Simulation summary

r²SCAN with HSE06 band edges gives N vacancy in CaMg3SiN4 [I41/a] (site 16f at 0.1 0.42 0.45, in the growth that favours it most) (remark: further charges may be stable) a formation energy with Fermi level in mid gap of 0.92 eV. r2SCAN gives Mg6PdPt5 [Cmmm, orthorhombic] a formation energy of -0.88 eV/atom. r2SCAN gives La2Co4GaAl [P-3m1] a mean Bader basin volume (La) of 25.8 Å³, a mean Bader basin volume (Co) of 18.6 Å³, a mean Bader basin volume (Ga) of 19.6 Å³ and a mean Bader basin volume (Al) of 11.8 Å³. r²SCAN with spin–orbit coupling gives p-type transport in Zn2MoO4(TeO3) [P21, monoclinic] (remark: The holes are so heavy that they may hop rather than move in bands, which the calculation assumes) a highest power factor over relaxation time (300 K) of 9.2 ×10¹⁰ W/(m K² s). r2SCAN predicts that CrCo2Pd6 [Fmmm, orthorhombic] has a field gradient Vzz (Cr) of 0.48 ×10²¹ V/m², a field gradient's asymmetry (Cr) of 0.02, a quadrupole coupling size (Cr) of 1.73 MHz, a highest NQR line (Cr) of 0.867 MHz, a field gradient Vzz (Co) of -3.72 ×10²¹ V/m² and a field gradient's asymmetry (Co) of 0.41. vdW-DF-cx predicts that SnGe4Te4S [R3m, rhombohedral] has a magnetic moment of 0.00 μB/atom. HSE06 gives NiAs-type AlAs a volume of 18.0 Å³/atom. Experimentally, AlAs (F-43m) has a volume of 22.67 Å³/atom (diffraction). r2SCAN gives Sr3LaCu4O8 [Pmc21] a Neel temperature of 284 K, a mean field temperature of 429 K, a Curie Weiss temperature of -293 K, a magnon bandwidth of 714 meV, a fastest magnon speed of 140 km/s and a slowest magnon speed of 80 km/s.